DFT results

HfTa3CN3 (space group Pm-3m, #221) | DFT-PBEsol | lowest optical phonon at the zone centre (negative if imaginary) 106.7 cm⁻¹ | mean linear thermal expansion coefficient at 300 K 7.904 10⁻⁶/K | mean Grüneisen parameter at 300 K 2.661 | heat capacity at constant pressure at 300 K 160.16 J/(mol K) | entropy at 298.15 K 202.24 J/(mol K)
InSb2Te (space group P4/mmm, #123) | r²SCAN+rVV10 | energy above hull 74 meV/atom | cohesive energy 2.83 eV/atom | states at Fermi level 0.48 per eV per atom | unenhanced Sommerfeld coefficient 4.56 mJ/(mol K²) | density 6.91 g/cm³ | formation energy with spin-orbit coupling -0.141 eV/atom
Y4Ir4Ga (space group C2/m, #12) | DFT-r2SCAN | energy above hull 10 meV/atom | cohesive energy 6.21 eV/atom | states at Fermi level 0.52 per eV per atom | unenhanced Sommerfeld coefficient 10.98 mJ/(mol K²) | density 10.52 g/cm³ | formation energy with spin-orbit coupling -0.884 eV/atom
CaTa2O3(PO4)2 (space group C2/c, #15) | DFT-r2SCAN | vibrational entropy (50 K) 18 J/(mol K) | vibrational entropy (100 K) 69 J/(mol K) | vibrational entropy (200 K) 181 J/(mol K) | vibrational entropy (298 K) 277 J/(mol K) | vibrational entropy (600 K) 498 J/(mol K) | vibrational entropy (1000 K) 685 J/(mol K)
chalcopyrite NaPN2 (space group I-42d, #122) | harmonic phonons in HSE06 (as a correction to r²SCAN's) | ratio of the lowest phonon gap's upper edge to its lower (1 if there is no gap) by HSE06 1.21 | zero-point energy by HSE06 96.6 meV per atom | vibrational entropy at 298 K by HSE06 56.0 J/(mol K) | harmonic heat capacity at 298 K by HSE06 62.4 J/(mol K)
Y3Hf2N5 (space group R-3m, #166) | r²SCAN, harmonic, at constant volume | harmonic heat capacity at 298 K by r2SCAN 201 J/(mol K)
Ti3WRu2, slab model of the (110) surface, ~9 Å thick | PBEsol+DMFT | electronic heat capacity coefficient γ 16.476 mJ/(mol K²)
MgBe3Se4 (space group P-43m, #215) | DFT (LDA) | mean electronic relative permittivity 5.798 | mean linear thermal expansion coefficient at 300 K 6.611 10⁻⁶/K | mean Grüneisen parameter at 300 K 0.788 | heat capacity at constant pressure at 300 K 166.88 J/(mol K) | entropy at 298.15 K 196.48 J/(mol K) | long-wavelength refractive index (mean over directions) 2.408
CaCu2Si2 (space group I4/mmm) | DFT-r2SCAN | energy above hull 0.0 meV/atom | cohesive energy 4.27 eV/atom | states at Fermi level 0.29 per eV per atom | unenhanced Sommerfeld coefficient 3.40 mJ/(mol K²) | density 4.62 g/cm³
DyIrGe (space group Pnma, #62) | DFT-r2SCAN (remark: 4f levels left out) | energy above hull 0.0 meV/atom | states at Fermi level 0.32 per eV per atom | unenhanced Sommerfeld coefficient 2.28 mJ/(mol K²) | density 12.76 g/cm³ | formation energy with spin-orbit coupling -1.035 eV/atom
Ca3Ni2In7 (space group Cmmm) | DFT-r2SCAN | energy above hull 77 meV/atom | cohesive energy 3.10 eV/atom | states at Fermi level 0.43 per eV per atom | unenhanced Sommerfeld coefficient 12.2 mJ/(mol K²) | density 5.98 g/cm³
CuScO (space group P3, #143) | PET-MAD, harmonic, on a structure that the potential relaxed and DFT didn't | ratio of the lowest phonon gap's upper edge to its lower (1 if there is no gap) by a learned potential 1 | zero-point energy by a learned potential 50.2 meV per atom | vibrational entropy at 298 K by a learned potential 77.1 J/(mol K)
HfAu5 (space group C2/m) | DFT-r2SCAN | energy above hull 64 meV/atom | cohesive energy 4.21 eV/atom | states at Fermi level 0.41 per eV per atom | unenhanced Sommerfeld coefficient 5.82 mJ/(mol K²) | density 17.84 g/cm³ | formation energy with spin-orbit coupling -0.311 eV/atom
La2YCu (space group P4mm, #99) | DFT-r2SCAN | energy above hull 55 meV/atom | cohesive energy 4.04 eV/atom | states at Fermi level 0.92 per eV per atom | unenhanced Sommerfeld coefficient 8.64 mJ/(mol K²) | density 6.10 g/cm³
Fe3Sn | DFT-r2SCAN | volume change on forming from the elements -9.97 % | heat of formation 12.68 kJ/mol | energy above competing phases 12.8 kJ/mol | Young's modulus 139 GPa | bulk modulus 118 GPa | shear modulus 53 GPa
Ta2Pd9Ag (space group P4/mmm, #123) | DFT-r2SCAN | energy above hull 0.0 meV/atom | cohesive energy 5.03 eV/atom | states at Fermi level 0.21 per eV per atom | unenhanced Sommerfeld coefficient 5.9 mJ/(mol K²) | density 12.9 g/cm³ | formation energy with spin-orbit coupling -0.389 eV/atom
YScCTe (space group P-3m1, #164) | DFT-r2SCAN | energy above hull 66 meV/atom | cohesive energy 5.54 eV/atom | states at Fermi level 0.14 per eV per atom | unenhanced Sommerfeld coefficient 1.28 mJ/(mol K²) | density 5.58 g/cm³ | formation energy with spin-orbit coupling -1.027 eV/atom
TiFeCoGa (space group F-43m, #216) | PBEsol+DMFT | electronic heat capacity coefficient γ 1.600 mJ/(mol K²)
ordered Sn0.5Ge0.5Sb (space group R-3m, #166) | r²SCAN+rVV10 | energy above hull 107 meV/atom | cohesive energy 3.18 eV/atom | states at Fermi level 0.43 per eV per atom | unenhanced Sommerfeld coefficient 2.00 mJ/(mol K²) | density 6.93 g/cm³ | formation energy with spin-orbit coupling 0.100 eV/atom
ullmannite-type IrSbSe | DFT-r2SCAN | vibrational entropy (50 K) 7.2 J/(mol K) | vibrational entropy (100 K) 29.1 J/(mol K) | vibrational entropy (200 K) 68.7 J/(mol K) | vibrational entropy (298 K) 95.7 J/(mol K) | vibrational entropy (600 K) 146.4 J/(mol K) | vibrational entropy (1000 K) 184.2 J/(mol K)
alpha-RuP4 (space group P21/c) | DFT-r2SCAN | vibrational entropy (50 K) 2.5 J/(mol K) | vibrational entropy (100 K) 16.0 J/(mol K) | vibrational entropy (200 K) 56.0 J/(mol K) | vibrational entropy (298 K) 92.5 J/(mol K) | vibrational entropy (600 K) 170.0 J/(mol K) | vibrational entropy (1000 K) 231.0 J/(mol K)
NbNi2 (space group I4/mmm, #139) | PBEsol+DMFT | electronic heat capacity coefficient γ 4.608 mJ/(mol K²)
La3Ta2N6 (space group I4/mmm, #139) | DFT-r2SCAN | volume at 300 K 15.34 Å³/atom | density at 300 K 8.49 g/cm³ | static bulk modulus 171 GPa | bulk modulus at 0 K 168 GPa | bulk modulus at 300 K 165 GPa | heat capacity at constant pressure at 300 K 229 J/(mol K); vs experimental value: volume = 15.38 Å³/atom (293 K, diffraction)
Sc2FeGeSi (space group C2/m, #12) | DFT-r2SCAN | energy above hull 79 meV/atom | cohesive energy 4.92 eV/atom | states at Fermi level 0.35 per eV per atom | unenhanced Sommerfeld coefficient 4.20 mJ/(mol K²) | density 4.79 g/cm³
FeTi2Si2 (space group Immm, #71) | PBEsol+DMFT | electronic heat capacity coefficient γ 10.650 mJ/(mol K²)
SrCu2GeS4 (space group C2, #5) | DFT-r2SCAN | isochoric heat capacity (50 K) 64.8 J/(mol K) | isochoric heat capacity (100 K) 117.6 J/(mol K) | isochoric heat capacity (200 K) 165.6 J/(mol K) | isochoric heat capacity (298 K) 182.4 J/(mol K) | isochoric heat capacity (600 K) 195.2 J/(mol K) | isochoric heat capacity (1000 K) 197.6 J/(mol K)
MgCdSi2As4 (space group I-4, #82) | DFT-r2SCAN | vibrational entropy (50 K) 29.6 J/(mol K) | vibrational entropy (100 K) 84.0 J/(mol K) | vibrational entropy (200 K) 176.8 J/(mol K) | vibrational entropy (298 K) 244.8 J/(mol K) | vibrational entropy (600 K) 376.8 J/(mol K) | vibrational entropy (1000 K) 476.8 J/(mol K)
Mg2AlTaN4 (space group Pmn21, #31) | DFT-r2SCAN | vibrational entropy (50 K) 4.8 J/(mol K) | vibrational entropy (100 K) 22.4 J/(mol K) | vibrational entropy (200 K) 69.6 J/(mol K) | vibrational entropy (298 K) 116.8 J/(mol K) | vibrational entropy (600 K) 229.6 J/(mol K) | vibrational entropy (1000 K) 324.8 J/(mol K)
NiPd8Pt2 (space group C2/m, #12) | DFT-r2SCAN | energy above hull 28 meV/atom | cohesive energy 4.45 eV/atom | states at Fermi level 1.15 per eV per atom | unenhanced Sommerfeld coefficient 29.9 mJ/(mol K²) | density 13.34 g/cm³ | formation energy with spin-orbit coupling -0.018 eV/atom
LiBaBi (space group P63/mmc) | r²SCAN+rVV10 | vibrational entropy (50 K) 27.0 J/(mol K) | vibrational entropy (100 K) 58.5 J/(mol K) | vibrational entropy (200 K) 100.5 J/(mol K) | vibrational entropy (298 K) 128.1 J/(mol K) | vibrational entropy (600 K) 178.8 J/(mol K) | vibrational entropy (1000 K) 216.6 J/(mol K)
Hf4Ti2C3P3 (space group C2/c, #15) | DFT-r2SCAN | energy above hull 51 meV/atom | cohesive energy 6.83 eV/atom | states at Fermi level 0.46 per eV per atom | unenhanced Sommerfeld coefficient 13.1 mJ/(mol K²) | density 9.05 g/cm³ | formation energy with spin-orbit coupling -1.175 eV/atom
Sc8C3OS4 (space group R-3m, #166) | DFT-r2SCAN | energy above hull 19 meV/atom | cohesive energy 6.21 eV/atom | states at Fermi level 0.24 per eV per atom | unenhanced Sommerfeld coefficient 9.0 mJ/(mol K²) | density 3.76 g/cm³